Simulation summary

Formula  Space group  System  Method  Remark  Result  experimental value
ordered Ta0.5Nb1.5PtSi2  #8  -  PET-OMat-S (machine-learned potential)  without LO-TO splitting  highest zone-center phonon frequency 501 cm-1  -
Pb2InBr5  #14  -  r2SCAN+rVV10  -  shear modulus 11.5 GPa; Young's modulus 30.1 GPa; Poisson ratio 0.31; density 6.22 g/cm³; hydrostatic bulk modulus 26.1 GPa; universal anisotropy index 0.23  -
defect chalcopyrite CdGa2Te4  I-4  (101) surface  r2SCAN+rVV10  -  surface energy 0.48 J/m2  -
KBa3IrO6  #167  -  r²SCAN  -  electrons per atom (filled shells, O 2p) 5.1; band centre from the valence band top (filled shells, O 2p) -2.94 eV  -
PbTl2MoWO8  #160  -  r²SCAN  -  volume 17.7 Å³/atom  -
Lu3(SeO3)4F  P63  at 600 K  r²SCAN  -  frequency below which heat is carried (50%) 38 cm-1; frequency below which heat is carried (90%) 138 cm-1  -
Rb3MnSc2S6  #12  -  r²SCAN  -  volume 23.8 Å³/atom  -
Gd2Te5  #63  -  r²SCAN  -  density 7.38 g/cm³; energy above competing phases 9 meV/atom; cohesive energy 3.97 eV/atom; states at Fermi level 0.17 per eV per atom  -
ilmenite NiTiO3  #148  -0.5% strain applied along the [0001] axis  GGA-PBEsol  not the ground state; without LO-TO splitting  highest zone-center phonon frequency 659 cm-1  unstrained NiTiO3 (R-3): highest zone-centre phonon = 705 cm⁻¹ (powder, Raman spectroscopy)
SrY5P2S4  #194  -  r²SCAN  -  contrast of the reflectance between polarisations at 633 nm 19 points; mean ε2 of the transitions between bands from 800 to 2500 nm 14.5; mean absorption of a small sphere in water from 700 to 1350 nm 35.0 μm² per μm³; mean absorption of a small sphere in water from 400 to 700 nm 10.2 μm² per μm³  -
Mg3CoMn6O16  #156  -  r2SCAN0  not the ground state; doubtful: the k-points may have missed a band edge, or a crossing of bands  theoretical band gap 3.86 eV  -
double perovskite tricalcium tungstate (001)/cubic calcium sulfide (100) interface  -  -  r2SCAN+rVV10  -  work of separation 1.58 J/m²; shortest distance across 2.25 Å; interface dipole -1.21 eV  -